Simulation summary

Crystal, Space group, Case, Theory, Remark, Result, measured
Mo5N6, P6_3/mcm, -, r2SCAN, -, Re(ε) at 633 nm 6.4; imaginary part of the dielectric function at 633 nm 24, -
HfVTi2N4, I4/mmm, -, HSE06, not the ground state; doubtful, calculated VBM–CBM gap 0.00 eV, -
MgTi2O5, Cmc21, electrons, r2SCAN+SOC, -, thermoelectric power (TEP) at 300 K with doping of 1e+18 per cubic centimetre -671 μV K⁻¹; thermoelectric power (TEP) at 300 K with doping of 1e+19 per cubic centimetre -473 μV K⁻¹; thermoelectric power (TEP) at 300 K with doping of 1e+20 per cubic centimetre -277 μV K⁻¹; thermoelectric power (TEP) at 300 K with doping of 1e+21 per cubic centimetre -94 μV K⁻¹, -
m-ZrO2, -, fluorine-fluorine pair (F(i)–F(O)), HSE06, F_O–F_i(+2) can rearrange into a lower defect; F_O–F_i can rearrange into a lower defect; F_i(+1) can rearrange into a lower defect; F_i can rearrange into a lower defect, association energy for F(O)⁺ + F(i)⁺ → (F(O)-F(i))²⁺ (energy cost of separating the pair) -0.04 eV, -
ordered Li2Ge0.5Si0.5VO5, P-4m2, -, r2SCAN+U, -, avg. Bader charge (Li) 0.91 e; avg. Bader charge (Ge) 2.47 e; avg. Bader charge (V) 2.15 e; avg. Bader charge (Si) 3.31 e; avg. Bader charge (O) -1.37 e, -
InZr2Te4, P2/m, -, PBEsol, -, E_f -0.73 eV atom⁻¹, -
Si-B-O glass (cation ratio Si:B = 72:28), -, -, r2SCAN, a learned potential made the glass, zero-frequency dielectric constant 3.754, -
ordered In0.75Ga0.25P0.25Sb0.75, Cm, -, PBEsol, -, E_f -0.10 eV atom⁻¹, -
CdCrPuO6, P-31c, -, r2SCAN+U, -, μ_0M_s 0.41 T, -
Cs4AtCl3, Cmmm, -, r2SCAN+SOC, -, spin splitting ΔE_VB 0.00 meV; coefficient α of the SOC-induced valence-band spin splitting 0.00 eV Å; conduction band spin-splitting energy 0.00 meV; spin-splitting parameter α of the conduction band 0.00 eV Å, -
VNi3/BeTe (001) interface, -, -, r2SCAN, -, areal energy density of the interface 1.46 J/m^2, -
gray Se, -, +1.5% biaxial strain in the (0001) plane, r2SCAN+D3(BJ), -, calculated E_g (direct) 1.427 eV, unstrained Se (P3221): smallest direct gap 1.95 eV (at an unstated temperature)
WRh5, Amm2, -, r2SCAN, -, bandwidth of hyperbolic dispersion 0.00 eV; average interband ε₂ between 800 and 2500 nm 73, -
Ir2OS3, Pnma, -, r2SCAN+rVV10, -, ρ 9.12 g/cm3; ΔE vs. competing phases 83 meV/atom; cohesion energy 5.12 eV atom⁻¹, -
C21H13N3O2, P-1, -, r2SCAN+rVV10, -, number of electrons in occupied 2p states per C atom 2.7; C 2p-band center vs. VBM (occupied states) -5.03 eV; number of electrons in occupied 1s states per H atom 0.7; H 1s-band center vs. VBM (occupied states) -5.85 eV; number of electrons in occupied 2p states per O atom 4.6; O 2p-band center vs. VBM (occupied states) -3.45 eV, -
GdScO3, Pnma, "-3% uniaxial strain along [001], other dimensions held", r2SCAN, -, lowest optical-branch frequency at the BZ center (negative for an imaginary mode) 88.29 cm^-1, -
Ga8BiAs7, F-43m, -, r2SCAN, -, mean atomic volume 23.8 Å^3/atom, -
K3Ni2SbO6, C2/m, -, r2SCAN+U, -, energy offset ΔE to the next same-spin valence band 0.00 eV, -
Sr2Pt4AgSn3, P-4m2, -, r2SCAN, -, C_abs/V of a small sphere in water (400–700 nm) 27 μm²/μm³; C_abs/V of a small sphere in water (700–1350 nm) 6.3 μm²/μm³, -
rhombohedral Sb2Se3, -, -, r2SCAN+rVV10, -, V_zz at the Sb nucleus -0.90 ×10²¹ V/m²; Sb quadrupolar asymmetry parameter η_Q 0.00; magnitude of the Sb quadrupole coupling constant 11.8 MHz; highest pure quadrupole resonance frequency of antimony 3.54 MHz, -
C18H10Se2, P21/c, -, rVV10, doubtful, average electron effective mass 3.92 m_e, -
Sc4PdCu2Al, R-3m, -, r2SCAN, -, ρ × λ (worst axis) 17.7 ×10⁻¹⁶ Ω m², -
Cs2LiAg3F12, R-3, -, r2SCAN, -, "effective mass of holes in the a–b plane 3.9 m_e; c-axis hole mass m_h,c 18 m_e", -
CsTiSe2, C2/c, -, HSE06, -, max abs(m) in Ti atomic spheres 0.81 μ_B, -
InGaAl5As7, R3m, on the lattice of InGaAl5P7, PBEsol, -, Hill-averaged shear modulus G_H 36.12 GPa; E_VRH 97.50 GPa; c11 165.7 GPa; c12 83.76 GPa; c13 74.58 GPa, -
sulphohalite (Na6(SO4)2ClF), -, -, r2SCAN, -, average on-site force constant of Na 56 N/m; average on-site force constant of S 1248 N/m; average on-site force constant of Cl 42 N/m; average on-site force constant of O 356 N/m; average on-site force constant of F 105 N/m, -
NaBiTe2, R-3m, -, r2SCAN shifted to the HSE06 gap+SOC, -, long-wavelength refractive index 3.97; ε_∞ 15.8; 589 nm refractive index 4.50; long-wavelength birefringence 0.644; optical birefringence at 589 nm 0.027; direct optical absorption onset E_onset at 1 μm⁻¹ 0.93 eV, -
Bi4HgS7, Cm, -, r2SCAN+rVV10 shifted to the HSE06 gap, -, long-wavelength refractive index 3.40; ε_∞ 11.5; 589 nm refractive index 4.20; long-wavelength birefringence 0.299; optical birefringence at 589 nm 0.626; direct optical absorption onset E_onset at 1 μm⁻¹ 2.01 eV, -
4H-SiC, P63mc, "Ca on C's site, site 2b at 1/3 2/3 0.44", r2SCAN with HSE06 band edges, -, (-/2-) charge transition level above the VBM 2.84 eV; (-/2-) charge transition level below the CBM 0.31 eV, -
Pb(001) on Nb-ended Nb2AlC(0001) (211 MAX structure), -, -, r2SCAN+rVV10, -, "ideal work of separation (W_sep) 2.57 J/m^2; min(W_sep, 2γ_metal) 0.933 J/m^2; contact angle 0 deg; interfacial distance 2.43 Å", -
K2HgSnTe4, I-42m, -, r2SCAN+rVV10, -, mean atomic volume 33.8 Å^3/atom, -
AuPbSb, F-43m, -, HSE06, -, calculated VBM–CBM gap 0.00 eV, -